Computed values

r2SCAN with HSE06 band edges gives β-Ga₂O₃(001) with a TiSe overlayer (remark: this method failed its lab check) an electron Schottky barrier of -0.10 eV and a hole Schottky barrier of 4.29 eV.
r2SCAN+U gives Ca4Mn3SbO12 (P-1) a PDOS(EF) of calcium 3d orbitals per eV per atom of Ca of 0.005, a PDOS(EF) of manganese 3d orbitals per eV per atom of Mn of 0.31, a PDOS(EF) of antimony 5s orbitals per eV per atom of Sb of 0.025, a PDOS(EF) of antimony 5p orbitals per eV per atom of Sb of 0.007 and a PDOS(EF) of oxygen 2p orbitals per eV per atom of O of 0.056.
r²SCAN gives Hf2Pd3Zn (P4mm) an electric field gradient Vzz at Zn of -2.09 ×10²¹ V/m², an EFG asymmetry (Zn) of 0.00, a Zn quadrupolar coupling constant CQ (absolute value) of 6.16 MHz and a position of the highest-frequency peak in the zinc NQR spectrum of 1.85 MHz.
r²SCAN gives PbRu2O6 (P-31m) a minimum Ru–O interatomic distance of 1.94 Å and a minimum Pb–O interatomic distance of 2.50 Å.
r²SCAN predicts that BaAlSi (Pnma) has a minimum Al–Si interatomic distance of 2.51 Å and a minimum Ba–Si interatomic distance of 3.39 Å.
optB88-vdW predicts that Mn₂RuGa₃ (P4/mmm) has a net magnetization of 0.92 μB per atom.
r2SCAN with HSE06 band edges predicts that Co substituting for Sc in Sc₄SeS₅ (C2/m) (4i, frac. coords. 0.18 0 0.12, growth conditions minimizing the defect's E_form) has a formation energy in the +4 charge state with the Fermi level at the valence band maximum of 1.81 eV, a formation energy in the +3 charge state with the Fermi level at the valence band maximum of 1.45 eV, a formation energy in the +2 charge state with the Fermi level at the valence band maximum of 1.03 eV, a formation energy in the +1 charge state with the Fermi level at the valence band maximum of 1.03 eV and a formation energy in the 0 charge state with the Fermi level at the valence band maximum of 1.31 eV.
r2SCAN+D3(BJ)-ATM gives C₁₆H₁₂S₂ (P2₁) a V/N of 10.4 Å³/atom. Measurements on it find a volume of 10.77 Å³/atom (300 K, diffraction).
r2SCAN with HSE06 band edges predicts that Pb on Bi's site in KBi2CuS4 (Cmc21) (site 4a at 0 0.35 0.21, in the growth that favours it most) (remark: further charges may be stable) has a formation energy in the +1 charge state with the Fermi level at the valence band maximum of 1.59 eV, a formation energy in the 0 charge state with the Fermi level at the valence band maximum of 0.79 eV and a formation energy in the -1 charge state with the Fermi level at the valence band maximum of 1.03 eV.
r2SCAN+rVV10 predicts that Au(AsF₆)₂ (P1̄) has an avg. Bader vol. (Au) of 18.1 Å^3, an avg. Bader vol. (As) of 5.2 Å^3 and an avg. Bader vol. (F) of 13.8 Å^3.
r2SCAN+rVV10 predicts that ZnTe (P4/nmm) has a calculated E_gap of 0.78 eV. When ZnTe (cubic, F-43m) is measured, the band gap is 2.25 eV (300 K).
r2SCAN+rVV10 gives alpha-Bi₂Te₃ a dE_g/dP of -136 meV/GPa, a calculated derivative of the band gap with respect to ln V of 3.70 eV, a calculated V(∂Eg^dir/∂V) of 3.70 eV and a B of 27.2 GPa. Experimentally, Bi2Te3 (R-3m) has a pressure slope of the gap of -20 meV/GPa and a bulk modulus of 32.5 GPa (alpha, rhombohedral tetradymite).
r²SCAN predicts that Mg₅Ga₂Bi (I4/mcm) has an avg. Bader vol. (Mg) of 8.6 Å^3, an avg. Bader vol. (Ga) of 39.3 Å^3 and an avg. Bader vol. (Bi) of 57.4 Å^3.
r2SCAN+U gives betaII-Li₂MnSiO₄ a V/N of 10.5 Å³/atom. Experimentally, it has a volume of 10.52 Å³/atom (295 K, diffraction).
r²SCAN predicts that Cs₃AgAuI (I4/mmm) has a mean clamped-ion dielectric constant of 4.765 and a long-wavelength refractive index n∞ averaged over polarisation directions of 2.183.
r2SCANh predicts that rock-salt VN (Fm-3m) (remark: in the listed cell's axes, as a mean over any domains of the calculated I4/mmm structure) has a C11 of 649 GPa, a C12 of 83.1 GPa, a C13 of 83.1 GPa, a C33 of 649 GPa, a C44 of 133 GPa and a C66 of 133 GPa. In the lab, VN (Fm-3m) shows a C12 of 135 GPa (film, line-focus acoustic microscopy). In the lab, VN (cubic, Fm-3m) shows a C11 of 530 GPa (epitaxial single-crystal film on MgO(001), 1.2 um thick, SAW velocity directional variation) and a C44 of 132 GPa (epitaxial single-crystal film on MgO(001), 2.6 um thick, SAW velocity directional variation).
PBEsol gives NaBaHgAs (F-43m) a lowest q = 0 optical phonon frequency ν_opt (minus sign if imaginary) of 60.58 1/cm and a birefringence (ne − no) of 0.000.
r²SCAN gives Sr2Ru3O10 (P-1) an electron mass in a direction 39° away from the perpendicular to the b–c plane of 2.1 m0, an electron effective mass at 23° from the normal to the ac plane of 9.0 m0 and an electron effective mass me* at 45° from a of 17 m0.
PBEsol+DMFT at 600 K with a fixed double counting gives Ti₂Fe₂Co₂SnGe (P4̄m2) (double counting: fixed, bands: pbesol, kelvin: 600) a spectral weight on magnetic ions normalised to the total at the poorer edge of the DMFT energy gap, assigned 0 if there is no gap or a broad band sets it of 0.00 %.
r2SCAN+rVV10 predicts that C₄H₁₈Cl₄MnN₈O₄ (P2₁/c) has a V/N of 10.2 Å³/atom. Experimentally, it has a volume of 10.54 Å³/atom (293 K, diffraction).
GW (G0W0@HSE06) predicts that Sc₂Ge₂TeF₁₃ (P2₁/c) has a calculated E_gap of 2.72 eV.
MS1 gives Sr₃In₂As₄ (C2/m) (remark: doubtful: it includes the strain energy of another functional's geometry) a formation enthalpy of -0.87 eV/atom.
r2SCAN with hybrid band edges predicts that a 1L MoTe₂ channel with an a-Si₀.₈Ti₀.₂O₂ dielectric (remark: a learned potential made the glass; this method failed its lab check) has a conduction band offset (Si₀.₈Ti₀.₂O₂ relative to MoTe₂) of 1.187 eV and a valence band offset (hole barrier) of 5.197 eV.
DD-RSH-CAM predicts that Zr substituting for Y in CaY₂S₄ (Pnma) (4c site (0.35, 0.25, 0.3)) (remark: further charges may be stable) has a transition level ε(+/0) measured from the VBM of 2.62 eV and a transition level ε(+/0) measured down from the CBM of 0.36 eV.